compound; space group; system; measured; method; volume [Å³/atom]
Ir8Te5S7; P1; -1.2% biaxial strain in the (001) plane; -; DFT-PBEsol; 18
Ag2Br4CsTl; No. 23; -; -; hybrid DFT (HSE06); 38
strontium carbonate; No. 160; -0.75% biaxial strain parallel to (11-20); unstrained SrCO3 (Pnma): volume 12.95 Å³/atom (diffraction); hybrid DFT (HSE06); 13
TlNbO2F2; Cc; -; -; r²SCAN+rVV10; 17
Sr2Ag16In; R3m; -; -; DFT (r2SCAN); 20
B2 CoHf; No. 221; -; volume 15.84 Å³/atom (diffraction); DFT (r2SCAN); 16
α-scandium; -; -; volume 24.97 Å³/atom (diffraction); SCAN; 25
Al2AuCaGa; No. 107; -; -; DFT (r2SCAN); 20
Mg2S8Ti3Y; No. 166; -; -; DFT (r2SCAN); 21
LaY5P6; C2/m; -; -; DFT-PBEsol; 23
Pb5Zr4TiO15; Cm; -; -; hybrid DFT (HSE06); 14
CuAu-type InMg; -; -; volume 23.03 Å³/atom (diffraction); DFT-PBEsol; 22
LaAg2Ga2; I4/mmm; -; -; DFT-PBEsol; 20
Cd7S3Te4; R3m; -; -; DFT (r2SCAN); 31
Br2H5N; No. 44; P = 2 GPa; -; DFT (LDA); 13
ZnAlBO4; I-4; at 8 GPa; -; vdW-DF3-opt1; 10